First-principles data

| Crystal | Space group | Case | lab value | Theory | Remark | Result |
|---|---|---|---|---|---|---|
| MgS4ScY | Imma | - | - | Meep, on r2SCAN with the gap of HSE06 | - | wire-grid ER (193 nm) 36.6 dB; wire grid polariser transmission at 193 nm 24 % |
| monoclinic hafnium(IV) oxide | P21/c | substitutional Nb on the Hf site neighboring an O vacancy | - | PBE0 | - | (3+/2+) level relative to the valence band maximum 3.43 eV; (2+/+) level relative to the valence band maximum 3.89 eV; (+/0) level relative to the valence band maximum 4.26 eV; acceptor ionization energy (0/−) 4.99 eV; (−/2−) level relative to the valence band maximum 5.78 eV; (2−/3−) level relative to the valence band maximum 5.91 eV |
| Ni3RuY4 | I4/mmm | +1.5% biaxial strain in (001), no Poisson relaxation | - | r²SCAN | - | mean density of states in a window of roughly ±0.4 eV centred on EF 0.616 states/eV per atom; E(ε) − E(0) 5.783 meV per atom; direction-averaged in-plane stress σip (positive for tension) 3.162 GPa |
| Se3Sr | Aea2 | - | - | HSE | - | computed Eg 1.08 eV |
| MgNaSb | P4/nmm | - | a = 4.653 Å | r²SCAN | - | a-axis lattice constant 4.644 Å; unit-cell parameter c 7.622 Å; density 3.415 g/cm^3; average nearest-neighbour interatomic distance 2.987 Å; Sb–neighbour distance averaged over the 9 closest atoms 3.164 Å |
| C28H32Cl2MnN8O2 | P-1 | - | - | r2SCAN+rVV10 | - | opposite-spin valence band edge below the VBM 1.81 eV; fully spin-polarised energy range at the bottom of the conduction band 0.02 eV |
| NbPt4 | I4/m | - | - | r²SCAN | - | volume per atom 15.6 Å^3/atom |
| Cs2H2Po | C2/c | - | - | r2SCAN+SOC | - | spin splitting of the valence band 0.00 meV; spin-splitting parameter α of the valence band 0.00 eV Å; spin splitting ΔCB 0.00 meV; spin-splitting parameter α of the conduction band 0.00 eV Å |
| ClCsO5SeU | P21/c | - | - | r²SCAN | - | elastic stiffness constant C44 9.8 GPa; elastic stiffness constant C55 6.7 GPa; elastic stiffness constant C66 7.0 GPa; elastic stiffness constant C15 3.5 GPa; elastic stiffness constant C25 1.1 GPa; elastic stiffness constant C35 1.4 GPa |
| AtO6RbSr2 | R-3 | - | - | HISS+SOC | - | computed Eg 4.14 eV |
| bismuth(III) selenite | P21/c | substitutional F on the O site, 4e site (0.06, 0.05, 0.43) | - | DD-RSH-CAM | further charges may be stable | (+/−) level relative to the valence band maximum 3.51 eV; (+/−) level's depth below the conduction band minimum 2.35 eV |
| Al2GaY | P4/mmm | - | - | r²SCAN | - | rigidity modulus 60.0 GPa; E 143 GPa; transverse contraction ratio 0.19; density 4.64 g/cm^3; B 76.9 GPa; universal anisotropic index 0.02 |
| BCrW | Immm | (100) surface, 6.1 Å slab | - | HSE | - | mean density of states in a window of roughly ±0.2 eV centred on EF 0.560 states/eV per atom |
| Bi2O2S3Sr2 | C2/m | substitutional N on the S site, 4i site at (0.37, 0, 0.29), under the growth conditions most favorable for the defect | - | r2SCAN with HSE06 band edges | - | defect formation energy ΔHD,q (q = +1, EF = EV) 4.72 eV; defect formation energy ΔHD,q (q = 0, EF = EV) 3.94 eV; defect formation energy ΔHD,q (q = -1, EF = EV) 4.26 eV |
| As2HfO8Pb | C2/m | - | - | r²SCAN | - | convex hull distance ΔE_hull 8 meV per atom; cohesive energy per atom 5.13 eV per atom; density 6.10 g/cm^3; spin-orbit-corrected formation energy per atom -1.964 eV per atom |
| Ag2Br6LiRh | R3 | - | - | r2SCAN+rVV10 | - | convex hull distance ΔE_hull 39 meV per atom; cohesive energy per atom 2.98 eV per atom; density 5.32 g/cm^3 |